First-principles data

We ran a learned potential, at 300 K with vibrations, on a structure that the potential relaxed and DFT didn't on monoclinic BiPtRhIrO₆ in P2/m and found that its mean atomic volume at T = 300 K from a machine-learned force field with lattice vibrations is 11.92 Å³ per atom.

We ran a learned potential, at 300 K with vibrations, on a structure that the potential relaxed and DFT didn't on monoclinic CaAl₄O₇ in C2/c and found that its mean atomic volume at T = 300 K from a machine-learned force field with lattice vibrations is 12.42 Å³ per atom. As measured, it has a volume of 12.32 Å³/atom (diffraction).